First-principles data

| compound | symmetry | case | measured | method | remark | result |
|---|---|---|---|---|---|---|
| Ba3Fe3O6(BO3)2 | R-3m | - | - | r2SCAN+U | - | density 5.00 g/cm³; energy above competing phases 155 meV/atom; states at Fermi level 0.13 per eV per atom |
| Cu2SrGeSe4 | Ama2, No. 40 | - | - | hybrid DFT (HSE06) | - | calculated band gap 1.7 eV |
| SrS7O22 | P1 | - | - | DFT (r2SCAN) | - | electronic permittivity 2.32 |
| CaAl2Ge2 (calcium aluminum germanide) | P-3m1, No. 164 | element: Ge | - | PBEsol, harmonic | - | lowest optical phonon at Γ (negative if imaginary) by PBEsol 89 cm⁻¹; highest phonon at Γ without the LO shift by PBEsol 311 cm⁻¹; lowest phonon among the waves that double the cell (negative if imaginary) by PBEsol 61 cm⁻¹; most imaginary phonon (negative, or 0 if there is none) by PBEsol 0 cm⁻¹; top of the phonon spectrum by PBEsol 335 cm⁻¹; mean phonon frequency by PBEsol 196 cm⁻¹ |
| intermetallic LuTiRu2 | Fm-3m, No. 225 | - | - | PET-OMAD-S (machine-learned potential) | - | bulk modulus 168 GPa |
| Zn2GeSe4 | I-4, No. 82 | - | - | r2SCAN+rVV10 | - | volume 23 Å³ per atom |
| intermetallic Pd2Au2Sn5Bi3 | P1, No. 1 | non-spin-polarized | - | DFT (r2SCAN) | - | volume 25 Å³ per atom |
| PuTc2O7 | Cmc21 | - | - | DFT (r2SCAN) | - | density 7.23 g/cm³; energy above competing phases 135 meV/atom; cohesive energy 5.58 eV/atom; states at Fermi level 0.32 per eV per atom |
| barium carbonate | R3m, No. 160 | - | BaCO3 (Pnma): volume = 15.19 Å³/atom (diffraction) | optB86b-vdW | - | volume 15 Å³ per atom |
| rhombohedral aluminum carbide | - | +2.4% [0001] uniaxial strain, lateral dimensions fixed | - | PET-MAD-S 1.6 (machine-learned potential) | - | energy relative to the unstrained cell 6.943 meV/atom; uniaxial stress, positive in tension 7.806 GPa |
| rocksalt scandium nitride | Fm-3m, No. 225 | external pressure of 6 GPa | - | DFT-LDA | - | density of states within about 0.2 eV of the Fermi level 0.039 states/eV per atom |
| hexagonal diamond silicon | P63/mmc, No. 194 | under biaxial strain of -1.5% in the (0001) plane | unstrained Si (phase not stated): static permittivity = 12 (77 K) | DFT (PBEsol) | doubtful | static dielectric constant 13 |